Simulation summary

strontium germanate (Pm-3m, No. 221) by HSE06 → volume per atom 10.9 Å^3/atom [measured: SrGeO3 (C2/c): volume 15.91 Å³/atom (293 K, diffraction)]
ordered WSe1.25S0.75 (Cm, No. 8) by rev-vdW-DF2 → volume per atom 19.7 Å^3/atom
NiSn (P63/mmc, No. 194), +1.5% axial strain in the [0001] direction by PBEsol → volume per atom 16.8 Å^3/atom [measured: unstrained NiSn (P63/mmc): volume 18.18 Å³/atom (diffraction)]
Nb2OTe4Cl10 (P-1) by r2SCAN+rVV10 → volume per atom 27.3 Å^3/atom
Y3Ir2 (I4/mcm, No. 140) by r²SCAN → volume per atom 22.7 Å^3/atom
GeSeS (Fdd2, No. 43), random substitutional alloy by r2SCAN+rVV10 → volume per atom 27.3 Å^3/atom
monoclinic erbium niobate by r²SCAN → volume per atom 12.0 Å^3/atom
W2Co9Ni (P4/mmm, No. 123) by r²SCAN → volume per atom 11.2 Å^3/atom
Mg5ZrTa2N8 (P-1, No. 2) by r²SCAN → volume per atom 10.6 Å^3/atom
LaTe2S (Cmcm, No. 63) by r2SCAN+rVV10 → volume per atom 28.7 Å^3/atom
LaIrBN (P4/nmm, No. 129) by r²SCAN → volume per atom 14.2 Å^3/atom
Ca12MgZn6 (Im-3, No. 204) by r²SCAN → volume per atom 31.4 Å^3/atom
Ge3N4 (P31c), -2.4% uniaxial strain along [11-20] by r2SCAN+D3(BJ) → volume per atom 12.2 Å^3/atom
Mg2Zr2CuAgAu2 (P-4m2, No. 115) by r²SCAN → volume per atom 18.1 Å^3/atom
Ba2AgAu7 (P-4m2, No. 115) by r²SCAN → volume per atom 24.3 Å^3/atom
tungsten diselenide (P63/mmc, No. 194) by HSE06+D3 → volume per atom 18.9 Å^3/atom [measured: volume 20.15 Å³/atom (diffraction)]
TaAl2 (P6422, No. 181) by PET-OMat-S (machine-learned potential) → volume per atom 16.8 Å^3/atom
C12H20CoN2O12 (P-1, No. 2) by r2SCAN+U+rVV10 → volume per atom 8.6 Å^3/atom
MoCo3Ni4 (I4/mmm, No. 139) by PBEsol → volume per atom 10.9 Å^3/atom
Sr4Hf3SnO12 (P-1, No. 2) by r²SCAN → volume per atom 13.6 Å^3/atom
Sr2PbSnO (P4/mmm) by HSE06 → volume per atom 26.3 Å^3/atom
PuGe2 (C2/c, No. 15), +1.5% axial strain in the [001] direction by r²SCAN → volume per atom 22.0 Å^3/atom [measured: unstrained PuGe2 (I41/amd): volume 19.36 Å³/atom (diffraction)]
Zn4Si3GeAs8 (C2, No. 5) by SevenNet-l3i5 (machine-learned potential) → volume per atom 22.8 Å^3/atom
ZnAl14Si (Amm2, No. 38) by r²SCAN → volume per atom 15.8 Å^3/atom
Li4Be3V3O12Cl (P-43n, No. 218) by r2SCAN+U → volume per atom 12.4 Å^3/atom
(C16H17ONSe)(C16H17O2N) (P1, No. 1) by r2SCAN+D4 → volume per atom 9.0 Å^3/atom
CuIrIn4 (P4/mmm) by r2SCAN+D3(BJ)-ATM+SOC → volume per atom 20.9 Å^3/atom
ordered Cd0.5Zn2.5Ga2 (R-3m, No. 166) by r²SCAN → volume per atom 16.5 Å^3/atom
SrCrF4 (I4/mcm, No. 140) by r2SCAN+U → volume per atom 14.7 Å^3/atom [measured: volume 14.64 Å³/atom (diffraction)]
BeZn3Te3S (Cm, No. 8) by WC → volume per atom 23.9 Å^3/atom
In2Te2Se (I41md, No. 109) by r2SCAN+rVV10 → volume per atom 40.0 Å^3/atom
Ge (P43212) by PBEsol → volume per atom 20.4 Å^3/atom [measured: volume 20.45 Å³/atom (diffraction)]